Calculations on ScTaRu2 (space group Fm-3m) with DFT (r2SCAN) yield a formation energy of -0.68 eV per atom.

With r2SCAN+U, we obtain for CrRuCl6 (space group #146) a magnetisation of 0.00 T and a lead of parallel spins over the best other order of -8 meV per magnetic atom.

Calculations on BaMg2Br6 (space group #162) with r2SCAN+rVV10 yield a density of 3.87 g/cm³, an energy above competing phases of 56 meV/atom and a cohesive energy of 3.56 eV/atom.

Calculations on ThIr3B2 (space group P6/mmm) with DFT (PBE) yield a formation energy of -0.69 eV per atom.

With DFT (PBE), we obtain for PbSeS12 (space group #8) a density of 2.36 g/cm³, an energy above competing phases of 100 meV/atom and a cohesive energy of 3.00 eV/atom.

With DFT (PBEsol), we obtain for TaAs (space group I41md) a density of 12.44 g/cm³, a mean distance to the nearest neighbour of 2.597 Å, a lattice constant a of 3.432 Å, a lattice constant c of 11.60 Å and a mean distance from the Ta site to its 6 nearest neighbours of 2.603 Å. In experiments on it, a = 3.435, c = 11.641 Å (body-centred tetragonal NbAs type, literature crystal structure determination).

With DFT (r2SCAN), we obtain for CsTlPdF6 (space group #216) a density of 5.61 g/cm³, an energy above competing phases of 63 meV/atom and a cohesive energy of 3.38 eV/atom.

Calculations on CaNi2Si (space group #51) with DFT (PBEsol) (remark: the magnetic order is undecided) yield a magnetic moment of 0.22 μB per atom.

Calculations on Rb4CaCl6 (space group #167) with G0W0 with spin-orbit coupling yield a computed band gap of 8.26 eV.

Calculations on zinc silicon nitride (ZnSiN2) (space group #156) (biaxially strained by +1% in the (0001) plane) with DFT (PBEsol) yield an electron effective mass of 0.23 electron masses.

Calculations on Na2TiMoO6 (space group R3) with DFT (r2SCAN) yield a formation energy of -2.51 eV per atom.

Calculations on NiCo3O6 (space group #146) with r2SCAN+U yield a formation energy of -1.09 eV per atom.

With DFT (PBE), we obtain for Th3CN2(01-11) (space group #164) a surface energy of 1.22 J/m².

With r2SCAN with independent particles and HSE06's gap, at 589 nm, we obtain for layered trirutile LiNbMoO6 a birefringence at 589 nm, if that lies below the direct gap of 0.105 and a refractive index at 589 nm, if that lies below the direct gap of 2.42.

With r2SCAN+rVV10, we obtain for ordered CrSeI0.5Cl0.5 (space group #25) a hole mass in the heaviest direction of 5.57 mₑ, a holes' distance to the next band at their edge of 0.33 eV, an electrons' least distance to the next band, among the states near their edge of 0.02 eV and a holes' least distance to the next band, among the states near their edge of 0.00 eV.

Calculations on ZrGa2 (space group #65) with DFT (r2SCAN) yield a density of 7.21 g/cm³, a cohesive energy of 4.41 eV/atom and a states at Fermi level of 0.31 per eV per atom.

Calculations on orthorhombic monopotassium arsenate with G0W0 with the Bethe-Salpeter equation (from r2SCAN) yield a computed optical gap by G0W0 and the Bethe-Salpeter equation of 6.27 eV, an energy of the lowest direct exciton by G0W0 and the Bethe-Salpeter equation of 6.27 eV and a computed binding energy of the exciton that the optical gap counts of 1.49 eV.

With PET-OMat-S (machine-learned potential), we obtain for rock salt hafnium mononitride (external pressure of 5 GPa) a volume of 11.4 Å³ per atom. In the lab, HfN (Fm-3m) at ambient pressure shows a volume of 11.53 Å³/atom (diffraction).

With DFT (PBEsol), we obtain for Lu4Os (space group #139) a formation energy of -0.10 eV per atom.

With r2SCAN+rVV10, we obtain for Pd2ICl3 (space group P1) a density of 5.02 g/cm³, an energy above competing phases of 23 meV/atom and a cohesive energy of 2.96 eV/atom.

With DFT (PBEsol), we obtain for Nb3Sb (space group #223) (uniaxially strained by -2.4% along [001]) an energy relative to the unstrained cell of 9.242 meV/atom and a uniaxial stress, positive in tension of -7.104 GPa.

With SevenNet-l3i5 (machine-learned potential), we obtain for MnCoAgSn (space group F-43m) a lowest optical phonon at the zone centre (negative if imaginary) of 82.91 cm⁻¹.

With r2SCAN+rVV10, we obtain for Ba2H2ICl (space group #99) a static dielectric constant of 8.7.

Calculations on ScTaS4 (space group #10) with derived from perturbation theory for the dielectric response (r2SCAN) yield a largest principal refractive index of 3.87 and a largest principal Born charge of Sc of 5.97 e.